At the r²SCAN+rVV10 level, K2TeI6 in P4/mnc shows a cell volume per atom of 41.3 A^3/atom. According to r²SCAN+rVV10, SmSCl in Pmmn, no. 59 has a cell volume per atom of 27.5 A^3/atom. According to r2SCAN, NbTiCN in P3m1, no. 156 has a cell volume per atom of 10.8 A^3/atom. According to r2SCAN, rhenium(IV) oxide in P2_1/c, no. 14 (spin-unpolarized) has a cell volume per atom of 10.5 A^3/atom. As measured, ReO2 (Pbcn) has a volume of 10.41 Å³/atom (diffraction). At the PBEsol level, rocksalt titanium monocarbide (6 GPa) shows a cell volume per atom of 9.7 A^3/atom. In experiments on TiC (Fm-3m) at ambient pressure, the volume is 10.13 Å³/atom (diffraction). At the PBE level, C14 HfFe2 in P63/mmc shows a cell volume per atom of 14.2 A^3/atom. According to PBE, MgRh6P4 in P-6m2, no. 187 has a cell volume per atom of 14.0 A^3/atom. Experiment gives it a volume of 13.69 Å³/atom (diffraction). According to r²SCANh, rhombohedral yttrium oxide fluoride in R-3m, no. 166 has a cell volume per atom of 13.0 A^3/atom. Experimentally, YOF (R-3m) has a volume of 13.10 Å³/atom (diffraction). According to PBE, Fe2NiGa in P4/nmm, no. 129 has a cell volume per atom of 11.9 A^3/atom. Experiment gives Fe2NiGa (Fm-3m) a volume of 12.07 Å³/atom (diffraction). According to PBEsol, zinc-blende CdS in F-43m has a cell volume per atom of 24.8 A^3/atom. Measurements on CdS (F-43m) find a volume of 24.81 Å³/atom (diffraction). At the optB88-vdW level, ordered Ga0.5Al0.5N in P4/mmm, no. 123 (-2% axial strain in the [001] direction) shows a cell volume per atom of 9.1 A^3/atom. According to PBEsol, TiWRuCu in P4mm, no. 99 has a cell volume per atom of 14.1 A^3/atom. According to r²SCAN+rVV10, Cr2NbO5F in P1, no. 1 has a cell volume per atom of 10.4 A^3/atom. According to PBE, LaNiGeH in Cc, no. 9 has a cell volume per atom of 16.5 A^3/atom. At the r²SCAN+rVV10 level, SbNS2Cl6 in Immm shows a cell volume per atom of 25.2 A^3/atom. Experimentally, SbNS2Cl6 (Immm) has a volume of 26.22 Å³/atom (diffraction). According to PBEsol, B2 RhAl in Pm-3m has a cell volume per atom of 13.1 A^3/atom. At the r²SCAN+rVV10 level, Ca2PbI6 in P-31m, no. 162 shows a cell volume per atom of 41.5 A^3/atom. At the r2SCAN level, V2CrIr4Zn in P4/mmm, no. 123 shows a cell volume per atom of 13.7 A^3/atom. According to r2SCAN, CaNiSiN in P4/nmm has a cell volume per atom of 13.9 A^3/atom. According to PET-OMAD-S (machine-learned potential), ScAu2In in Fm-3m has a cell volume per atom of 18.6 A^3/atom. Experiment gives it a volume of 18.73 Å³/atom (diffraction). At the PET-MAD-S 1.6 (machine-learned potential) level, ScAgO2 in P6_3/mmc, no. 194 shows a cell volume per atom of 13.8 A^3/atom. According to r2SCAN, Mg2PdO4 in Imma, no. 74 has a cell volume per atom of 10.9 A^3/atom. At the SevenNet-0+D3(BJ) (machine-learned potential) level, CuAu-ordered Al0.5Ga0.5As ((110) in-plane biaxial strain of +1.5%) shows a cell volume per atom of 23.1 A^3/atom. At the HSE06 level, La2HgThO6 in R-3m, no. 166 shows a cell volume per atom of 17.4 A^3/atom. According to r2SCAN, gamma-germanium(IV) nitride has a cell volume per atom of 9.9 A^3/atom. According to PET-MAD-S 1.6 (machine-learned potential), LaRuSi3 in I4mm has a cell volume per atom of 18.0 A^3/atom. According to r²SCAN+rVV10, TlLaO2 in R-3m has a cell volume per atom of 19.3 A^3/atom. According to PBEsol, wurtzite gallium(III) phosphide has a cell volume per atom of 20.1 A^3/atom. Measurements on GaP (F-43m) find a volume of 20.24 Å³/atom (diffraction). At the MS2 level, fluorite cerium(IV) oxide ((001) in-plane biaxial strain of +0.75%) shows a cell volume per atom of 13.4 A^3/atom. Experiment gives unstrained CeO2 (Fm-3m) a volume of 13.20 Å³/atom (diffraction). According to r²SCAN+U, K2NaMnBr6 in P2_1/c, no. 14 has a cell volume per atom of 30.7 A^3/atom. At the r2SCAN level, tetragonal titanium dihydride shows a cell volume per atom of 7.1 A^3/atom. Experimentally, TiH2 (I4/mmm) has a volume of 7.25 Å³/atom (diffraction). According to PBEsol, theta-Al2Cu in I4/mcm (at 6 GPa) has a cell volume per atom of 13.8 A^3/atom. When Al2Cu (I4/mcm) at ambient pressure is measured, the volume is 14.96 Å³/atom (diffraction).